Calculated properties

Formula & Symmetry & Method & Result & experimental value \\
\hline
Sc3Ag4Al4 & Immm & DFT (r2SCAN) & shear modulus of elasticity 54.6 GPa; E-modulus 137 GPa; Poisson ratio 0.25; mass per unit volume 5.54 g cm⁻³; hydrostatic bulk modulus 91.1 GPa; elastic anisotropy (universal index) 0.20 & - \\
YbFe2Ge2 & I4/mmm & DFT (r2SCAN) & shear modulus of elasticity 45.1 GPa; E-modulus 116 GPa; Poisson ratio 0.29; mass per unit volume 8.62 g cm⁻³; hydrostatic bulk modulus 90.7 GPa; elastic anisotropy (universal index) 0.78 & bulk modulus = 161 GPa (powder, 295 K, synchrotron XRD in a diamond anvil cell to 53 GPa) \\
LiPdH3 & Pm-3m & DFT-PBEsol & shear modulus of elasticity 42 GPa; E-modulus 109 GPa & - \\
Sc10In3Te3 & P-62m & DFT (r2SCAN) & shear modulus of elasticity 46.8 GPa; E-modulus 116 GPa; Poisson ratio 0.24; mass per unit volume 5.27 g cm⁻³; hydrostatic bulk modulus 72.4 GPa; elastic anisotropy (universal index) 0.06 & - \\